Compound, Space group, System, Functional, Remark, Computed band gap [eV], experimental value
WTeSe, Cm, -, G0W0 with spin-orbit coupling, -, 1.14, -
Mo2MgCaN6, P1, "(010) biaxial strain, ε = -1%", HSE06@PBE, -, 1.09, -
CdxZn1−xGeAs2 (x = 0.375), I-42d, randomly substituted solid solution, hybrid DFT (HSE06), -, 0.85, -
In2Sb4O8BrCl, I4/mmm, -, hybrid DFT (HSE06), -, 1.77, -
Na2InVBr6, P1, -, hybrid DFT (HSE06), -, 1.36, -
LiCaSb2, I4/mmm, -, hybrid DFT (HSE06), -, 0.00, -
Sc6Si2Se3S, C2/m, -, DFT (r2SCAN), -, 0.00, -
HfIn2S3, P21/m, -, hybrid DFT (HSE06), -, 0.25, -
CaB2O4(II), -, -, hybrid DFT (HSE06), -, 7.90, -
HfSrO3, Imma, -, hybrid DFT (HSE06), -, 5.64, "HfSrO3 (cubic perovskite, Pm-3m): band gap = 6.1 eV"
AlCdSbS, R3m, -, GW (G₀W₀@r2SCAN), -, 1.31, -
4H-NbSe2, P-6m2, -, rev-vdW-DF2, -, 0.00, "band gap = 0 eV (a metal, no gap)"
SnPbSSe, R3m, -, SCAN, doubtful: the gap is so narrow that the bands may be crossed or inverted, 0.12, -
AuScSi, P-6m2, -, DFT (r2SCAN), -, 0.00, -
Rh2Co6Ru, Immm, -, PBEsol+DMFT, -, 0.00, -
delta-GaSe, -, -, r2SCAN+rVV10, -, 1.44, "GaSe (P63mc): band gap = 2.3 eV (film, 3 layers, 77 K, scanning tunnelling spectroscopy)"